First-principles data

- Ag1 Al1 [P3m1], on the lattice of AlCu: GGA-PBE (remark: doubtful) mean Fermi velocity 7.519 10⁵ m/s
- Ag1 Au1 I2 [I4/mcm]: DFT-LDA lowest optical phonon at the zone centre (negative if imaginary) -82.45 cm⁻¹
- silicon(IV) oxide [I-43m]: evGW0 from PBE least direct gap by evGW0 10.10 eV [experiment: SiO2 (P42/mnm): optical gap = 8.75 eV (single crystal, 290 K, optical absorption threshold)]
- Ag2 In1 Ti2 [I4/mmm]: r2SCAN, for the best-conducting or the mean polarisation (remark: above a zero of ε1 at 0.97 eV that is too damped to count) energy of the lowest plasmon for the best-conducting or the mean polarisation 11.79 eV
- tetragonal rutile tin(IV) oxide, -3% biaxial strain in the (001) plane: MACE-MPA-0+D3(BJ) (machine-learned potential) (remark: without LO-TO splitting) highest zone-center phonon frequency 784 cm⁻¹ [experiment: unstrained SnO2 (rutile, P42/mnm): highest zone-centre phonon = 779.5 cm⁻¹ (powder, 80 K, Raman spectroscopy)]
- trilithium hexafluoroferrate [R-3]: r2SCAN+rVV10 density 3.11 g/cm³, cohesive energy 4.47 eV/atom
- AuCu2In [P3m1]: GGA-PBEsol lowest optical phonon at the zone centre (negative if imaginary) 49.61 cm⁻¹
- B2 LaZn: r2SCAN+SOC volume 26.5 Å³ per atom [experiment: volume = 26.37 Å³/atom (diffraction)]
- monoclinic chromous fluoride: PBE+U density 3.58 g/cm³ [experiment: density = 3.79 g/cm³ (298 K)]
- Ag1 Lu1 Tl1 [P-62m]: r²SCAN net magnetic moment 0.00 μB per atom
- permanganate of potash [I41/a]: HSE calculated band gap 3.14 eV
- Au2 Cu1 Ta1 Te4 [P-42m]: r2SCAN+rVV10 density 8.40 g/cm³, energy above competing phases -2 meV/atom, cohesive energy 4.00 eV/atom
- WS2 (dopant: Nb, doping density: 10^20.7/cm³, growth: 900 °C at anion share 0.88): VASP (PBEsol with hybrid band edges) log10 of the holes per cm³ 20.70, supersaturation 0.206 eV
- molybdenum(III) chloride [P-62m]: r2SCAN+rVV10 density 3.43 g/cm³, energy above competing phases 13 meV/atom, cohesive energy 3.74 eV/atom [experiment: MoCl3 (monoclinic): density = 3.74 g/cm³ (298 K)]
- LaIn3 [Pm-3m], +4.5% uniaxial strain along [110], other dimensions held: revPBE density of states within about 0.2 eV of the Fermi level 0.526 states/eV per atom, mean Fermi velocity 5.710 10⁵ m/s
- aluminium antimonate [P-421m]: HSE calculated band gap 3.66 eV
- Zr3TcOs2 [Immm]: linear response in r2SCAN electron-phonon coupling λ in r2SCAN 0.13
- CuI, doped with 10^16.4 cm⁻³ Zn, grown at 200 °C with anion share 1 and 10^−3 bar of hydrogen, annealed at 200 °C: VASP (PBEsol with hybrid band edges) (remark: hydrogen from H2 or its compound with the anion, whichever gives it the lower chemical potential) log10 of the holes per cm³ 19.03, log10 of the compensating charge per cm³ 16.09
- SrLa3Bi2 [Immm]: GGA-PBEsol formation energy -0.68 eV per atom
- C4 Mo1 Si3 [P3m1]: GGA-PBEsol formation energy 0.01 eV per atom
- Hf1 Si1 Te4 [Cmc21], (110) surface plane, 7.6 Å film: LAK surface electron affinity 4.22 eV
- Co1 Cu1 Rb1 S2 [I-4m2]: r²SCAN density 4.39 g/cm³, energy above competing phases -4 meV/atom, cohesive energy 3.81 eV/atom
- ordered Cs0.5Rb0.5PS3 [Imm2]: HSE calculated band gap 3.01 eV
- Mg1 O3 Zn2 [I-4m2], -1% biaxial strain in the (100) plane: r2SCAN+D3(BJ) calculated smallest direct gap 1.958 eV [experiment: Mg1 O3 Zn2 (alloy, P63mc): band gap = 3.99 eV (film, optical transmission)]
- As1 Mn1 Tc2 [Fm-3m]: r²SCAN density 9.99 g/cm³, energy above competing phases 42 meV/atom, cohesive energy 4.84 eV/atom, states at Fermi level 0.48 per eV per atom
- W3S5Se [Cm], sheet, 2 layers: PET-OMAD-S+D3(BJ) (machine-learned potential) cleavage energy 0.94 J/m²
- Ag1 La1 O4 Ti1 [P4/nmm]: r²SCAN mean electron effective mass 0.81 electron masses
- calcium indium sulfide [R-3m]: HSE formation energy -1.13 eV per atom
- Nb1 S2 Sn2 [R3m]: r²SCAN formation energy -0.70 eV per atom
- NaCa4As3 [P1]: HSE calculated band gap 1.33 eV
- La1 Rh2 Si2 [I4/mmm]: r²SCAN phonon-limited resistivity at 300 K along the best direction in r2SCAN 15.42 μΩ cm, ratio of the highest to the lowest resistivity by direction in r2SCAN 2.14, phonon-limited resistivity at 77 K by Ziman's formula in r2SCAN 3.22 μΩ cm, rise of the phonon-limited resistivity with temperature at 300 K in r2SCAN 0.38 % per K, Drude lifetime of the electrons at 300 K in r2SCAN 12.2 fs, plasma energy in r2SCAN 4.10 eV
- Ca1 H2 O4 Ti1 [Fdd2]: r2SCAN+rVV10 volume 9.4 Å³ per atom